DFT results

Formula	Symmetry	System	Method	Result	observed
Ru$_{7}$Mo	P$\bar{6}$m2	-	PBEsol	frequency of the lowest Γ-point optical mode (negative values denote imaginary frequencies) 66.44 1/cm; phonon resistivity ρ$_{ph}$ perpendicular to c at T = 300 K 10.59 μΩ-cm; ρ$_{ph}$(300 K) along c 14.20 μΩ-cm; λ$_{e}$-ph 0.591; electronic mean free path at T = 300 K 6.064 nm	-
GaAlN2	Cm	+1.5% uniaxial strain along [100]	r2SCAN	frequency of the lowest Γ-point optical mode (negative values denote imaginary frequencies) 158.8 1/cm; one-third of the trace of the high-frequency dielectric tensor 4.787; directionally averaged long-wavelength refractive index 2.188	Al0.5Ga0.5N (alloy, P63mc): electronic permittivity 4.4 (film, in the basal plane, infrared ellipsometry)